Simulation summary

Q: What does r²SCAN give for Au₃Al (space group #71)?
A: The K0 is 135 GPa.

Task: estimate the r²SCAN result for ordered LaPd₂Sn₀.₅Si₁.₅ (space group #115).
Answer: plasma frequency ωp 4.72 eV, square root of the mean-square Fermi velocity 5.40 ×10⁵ m/s, λ × ρ0 12.8 ×10⁻¹⁶ Ω m², smallest intraband plasma frequency 3.34 eV, max. plasma freq. 5.28 eV and ρλ along the most favorable axis 10.4 ×10⁻¹⁶ Ω m²

Task: estimate the r2SCAN+rVV10 result for CaHgBr₂ (space group #166).
Answer: abs(CQ) for Br 6.84 MHz and highest Br NQR frequency 3.42 MHz

Q: What does r2SCAN with HSE06's shift give for amorphous 73.4SiO₂-22.8Al₂O₃-3.8B₂O₃ (mol%) (remark: a learned potential made the glass)?
A: The theoretical Tauc gap is 6.541 eV and the refractive index n at λ = 633 nm is 1.513.

Task: estimate the r2SCAN+U, at 300 K with vibrations result for Ac₂Cu₂O₅ (space group #55).
Answer: finite-temperature volume V at room temperature (r²SCAN+U, vibrations included) 13.54 Å³ per atom

Q: What does r2SCAN+rVV10 give for Ag₂SnSbTe₄ (space group #10)?
A: The stiffness matrix element C11 is 87.7 GPa, the stiffness matrix element C12 is 38.6 GPa, the stiffness matrix element C13 is 48.1 GPa, the stiffness matrix element C22 is 92.7 GPa, the stiffness matrix element C23 is 45.2 GPa and the stiffness matrix element C33 is 83.7 GPa.

Q: What does r2SCAN+rVV10 with HSE06 band edges give for NaCl(110) [Fm3̄m] grown on YF₃(010) [Pnma]?
A: The valence band step from YF₃ to NaCl is 2.60 eV and the conduction band step from YF₃ to NaCl is -1.02 eV.

Q: What does r2SCAN+rVV10 with HSE06 band edges give for the point defect Si_Ga in Ga₂TeS₂ (space group #109) (in the growth regime where the defect forms most readily) (remark: further charges may be stable)?
A: The energy of defect formation with the Fermi level at the gap centre is 0.87 eV.

Q: What does r2SCAN+U give for Na2Mn(SeO4)2·2H2O (space group P21/c)?
A: The energy above the ground-state hull is 1 meV per atom and the density ρ is 3.29 g/cm³.
When it is measured, the density is 3.25 g/cm³ (pycnometry).

Task: estimate the r²SCAN result for CsCl-type CaTl (space group #221).
Answer: N(EF) with SOC 0.46 per eV per atom

Task: estimate the HSE03 result for Y₂Pt₂Zn (space group #71).
Answer: theoretical energy gap 0.00 eV

Q: What does RPBE give for the (112̄0) ZnAlAsSe surface (space group #160)?
A: The E_ads(C) from RPBE is 3.84 eV.

Q: What does r2SCAN+rVV10 give for KHgIBr2 (space group P21/m)?
A: The energy above the ground-state hull is 40 meV per atom, the energy of cohesion is 2.24 eV per atom, the density ρ is 4.90 g/cm³ and the formation enthalpy with spin-orbit coupling is -1.021 eV per atom.

Task: estimate the r²SCAN result for MnFe₁₅ (space group #221).
Answer: mean CLTE (100 K) 6.8 ppm/°C, mean CLTE (200 K) 11.4 ppm/°C, mean CLTE (300 K) 12.9 ppm/°C, mean CLTE (400 K) 13.5 ppm/°C, mean CLTE (500 K) 13.8 ppm/°C and mean CLTE (700 K) 14.3 ppm/°C

Task: estimate the r2SCAN+rVV10 result for Ag₂MnSnSe₄ (space group #31) (T = 300 K).
Answer: cubic-to-harmonic force ratio in percent at classical thermal displacements 24, four-phonon scattering as a percentage of all scattering of heat-carrying phonons 33 and 100 × κC/(κP + κC) 27

Task: estimate the HSE06+D3(BJ) result for Ti₂TaS₅Se (space group #156).
Answer: cell volume per atom 18.2 Å³ per atom

Task: estimate the HSE result for RbF₂ (space group #139).
Answer: maximum absolute site-projected moment within F spheres 0.48 Bohr magnetons

Q: What does r2SCAN+U give for Fe₇(AsO₄)₆ (space group #2)?
A: The E_f is -1.56 eV per atom.

Task: estimate the TASK result for Fr₂KH₃ (space group #139).
Answer: direction-averaged hole mass mh (harmonic mean) 0.932 m_0

Q: What does GGA-PBEsol give for BaSiS₃ (space group #12)?
A: The Voigt–Reuss–Hill shear modulus is 15.01 GPa, the E_Hill is 39.36 GPa, the νH is 0.311, the speed of sound (longitudinal, polycrystalline) is 3.907 km s⁻¹ and the S-wave velocity of the polycrystalline material is 2.047 km s⁻¹.

Q: What does r²SCAN give for AmPt (space group #63)?
A: The bare Drude plasma energy is 3.33 eV, the lowest unscreened intraband plasma energy over electric-field directions is 3.15 eV, the lowest plasmon energy ħω_pl is 11.70 eV, the solar absorptivity of the opaque material is 48 %, the daylight transmittance of a 10 nm film is 27 % and the energy width ΔE of the hyperbolic window is 0.00 eV.

Q: What does r2SCAN+rVV10 give for BaCaCdSb₂ (space group #36)?
A: The ratio of bulk modulus to shear modulus is 1.56, the longitudinal wave velocity is 3.67 km s⁻¹, the transverse wave speed cT is 2.16 km s⁻¹, the vm is 2.39 km s⁻¹, the Debye temperature is 223 K and the minimum lattice contribution to the thermal conductivity is 0.43 W m⁻¹ K⁻¹.

Q: What does r2SCAN+rVV10 give for Nb₂Mo₂O₁₁ (space group #12)?
A: The density ρ is 4.70 g/cm³, the decomposition energy (negative if stable) is 32 meV per atom and the energy of cohesion is 6.24 eV per atom.

Q: What does r²SCAN give for GaAlS₃ (space group #9) (+1.5% [001] uniaxial strain)?
A: The εs is 8.6.

Task: estimate the r2SCAN+rVV10 result for C₆H₆BiCl₄N₃ (space group #2).
Answer: theoretical spin-orbit-corrected direct band-gap energy 3.14 eV

Task: estimate the r²SCAN result for TlNpTiO₆ (space group #149).
Answer: DOS effective mass md* of the conduction band 19 m_0, electron effective density of states (Nc) at room temperature 2.1e+21 cm^-3, CB1–CB2 separation 0.63 eV, effective hole mass 3.2 m_0, effective hole mass for density of states calculations 7.1 m_0 and effective density of states for holes at room temperature 4.8e+20 cm^-3

Task: estimate the r²SCAN result for Pd₂Te₂Se (space group #11).
Answer: bare Drude plasma energy 4.00 eV, lowest unscreened intraband plasma energy over electric-field directions 3.55 eV, lowest plasmon energy ħω_pl 17.55 eV, negative of the ratio of the real to the imaginary part of the permittivity at 633 nm 0.55, solar absorptivity of the opaque material 33 % and daylight transmittance of a 10 nm film 27 %

Task: estimate the SCAN result for MgLa₂SnO₆ (space group #148).
Answer: E_f -3.16 eV per atom

Q: What does HSE give for GaAl₂Te₃ (space group #12)?
A: The theoretical energy gap is 2.24 eV.

Task: estimate the r²SCAN result for Rb3AcBi2O6 (space group P-3m1).
Answer: oxygen electric field gradient (Vzz) 7.65 ×10²¹ V/m², EFG asymmetry (O) 0.16, abs(CQ) for O 4.73 MHz and highest O NQR frequency 1.41 MHz

Task: estimate the GGA-PBEsol result for LuF3 (space group Pm-3m) (+1.2% uniaxial strain along [001]).
Answer: lowest zone-centre optic mode frequency (negative when imaginary) 94.95 cm^-1, average electronic part of the relative permittivity 2.026, directionally averaged long-wavelength refractive index 1.423 and optical birefringence (extraordinary minus ordinary) 0.001
Experiment gives unstrained LuF3 (Pnma) an electronic permittivity of 2.367 (along b, 295 K, polarized infrared reflectance) and a refractive index of 1.525 (at 589 nm, only one index listed).

Task: estimate the r²SCAN result for Ta₂AlC (space group #160).
Answer: theoretical band gap with SOC 0.00 eV
In the lab, Ta2AlC (211 MAX phase, P63/mmc) shows a band gap of 0 eV (a metal, no gap).